Computed values

Formula; Symmetry; System; experiment; Method; Result
VW2Al; #40; -; -; DFT (r2SCAN); calculated Eg (with SOC) 0.00 eV
K2TaF8; #2; -; -; DFT (r2SCAN); "ΔE to next VB (same spin) 0.19 eV; energy spacing ΔE between the α- and β-spin valence-band tops 0.46 eV"
ZnV2O6; #2; -; ZnV2O6 (C2): volume 11.07 Å³/atom (diffraction); r2SCAN+U; atomic volume 11 Å³/atom
trigonal AgScSe2(0001) with a trigonal BaMg2P2(0001) overlayer, coincidence cell 2; -; -; -; r2SCAN+rVV10; "work of separation 1.26 J/m2; shortest nearest-neighbor distance across the interface 2.41 Å; interfacial dipole energy 0.160 eV"
YTe; P63/mmc; -; -; r2SCAN+rVV10; "Re εr at 633 nm wavelength -5.2; imaginary dielectric function ε2(633 nm) 5.4"
Cs2Cu3VF12; #12; -; -; r2SCAN+U; "distance to the convex hull 0.0 meV/atom; ρ_calc 4.31 g cm⁻³"
Y2GeBr2; #164; -; -; r2SCAN+rVV10; "n(Y 4d) per atom summed over filled states 1.8; n(Ge 4s) per atom summed over filled states 1.4; germanium 4s band centre (filled states only, valence band top at zero) -7.73 eV; n(Ge 4p) per atom summed over filled states 3.3; germanium 4p band centre (filled states only, valence band top at zero) -1.28 eV; n(Br 4p) per atom summed over filled states 5.4"
Y3AsTe2; #71; -; -; r2SCAN+rVV10; "average Bader volume per Y atom 16.7 Å3; average Bader volume per As atom 35.0 Å3; average Bader volume per Te atom 39.9 Å3"
Fr2LiYBr6; Fm-3m; -; -; r2SCAN+rVV10; conduction-band effective mass 1.70 mₑ
Ge2SiAs3; C2/m; -; -; r2SCAN+rVV10 with HSE06 band edges; "p-type pinning level above the valence band edge -0.44 eV; EC − EF at the n-type dopability limit -0.02 eV"
Tl2Mo7O22; C2/c; -; -; DFT (r2SCAN); formation enthalpy -2.0 eV atom⁻¹
TiGeTe6; #12; -; -; hybrid DFT (HSE06); calculated band gap 0.6 eV
Zr2Co2SnTe; #115; temperature: 300, mass of: Co, mass: 192.2; -; Boltzmann equation in PET-MAD, on a structure that the potential relaxed and DFT didn't, with Co's mass set to 192.2; "direction-averaged lattice thermal conductivity κ_lat at 300 K from the phonon BTE with a machine learning potential and one element's atomic mass altered 13.24 W/mK; phonon thermal conductivity κph in the best heat-conducting direction at 300 K with the mass of one atomic species altered (Boltzmann transport, machine learning interatomic potential) 13.55 W/mK; smallest eigenvalue of κ_lat (MLIP, phonon BTE, T = 300 K, one element's mass altered) 13.09 W/mK; MLIP-BTE phonon thermal conductivity anisotropy factor (highest/lowest direction) at 300 K with one element's atomic mass modified 1.04; directionally averaged lattice thermal conductivity of the isotopically pure crystal at 300 K from the Boltzmann transport equation using a machine-learned interatomic potential, with a modified mass for one element 13.94 W/mK; average phonon linewidth-to-frequency ratio at 300 K from the Boltzmann transport equation using a machine-learned potential with the mass of one element altered 0.58 %"
TaAl5; #182; -; -; DFT (r2SCAN); N(EF) 0.54 per eV per atom
Hf2ZrPt2; #127; -; -; DFT (r2SCAN); "abs. cross section per particle volume (small sphere in water, 400–700 nm) 18 μm²/μm³; abs. cross section per particle volume (small sphere in water, 700–1350 nm) 3.8 μm²/μm³"
Ba2LaAg5S6; #12; Ba on the La site (Ba_La), under the most favorable growth conditions for the defect; -; r2SCAN with HSE06 band edges; "defect formation energy of the 0 charge state for EF at the valence band edge 1.02 eV; defect formation energy of the -1 charge state for EF at the valence band edge 1.09 eV"